orthorhombic GdScS₃ [Pnma, no. 62], r²SCAN-relaxed geometry
functional: r2SCAN with independent particles and HSE06's gap, where absorption reaches 1 per μm
remark: by direct transitions alone, 0.26 eV above the indirect gap
calculated optical band gap: 3.05 eV
experimental value: band gap = 2.1 eV (optical band gap)

Sr-åkermanite (distrontium magnesium disilicate) [P4̄2₁m, no. 113], r²SCAN-relaxed geometry
functional: r2SCAN with independent particles and HSE06's gap, where absorption reaches 1 per μm
remark: by direct transitions alone, 0.58 eV above the indirect gap
calculated optical band gap: 6.90 eV
experimental value: optical gap = 7.29 eV (powder, 10 K, host exciton peak in synchrotron VUV excitation spectrum)

tetragonal Nd₁₀OSe₁₄ [I4₁/acd, no. 142], geometry optimized at the r²SCAN+rVV10 level
functional: G0W0 and the Wannier-Mott model, for the lowest exciton, which may be dark or indirect
remark: with the binding by the Wannier–Mott model; 4f levels left out
calculated optical band gap: 2.49 eV

layered lithium cobaltate, structure optimized with r2SCAN+U
functional: r2SCAN+U with independent particles and HSE06's gap, where absorption reaches 1 per μm
remark: by direct transitions alone, 0.08 eV above the indirect gap
calculated optical band gap: 4.31 eV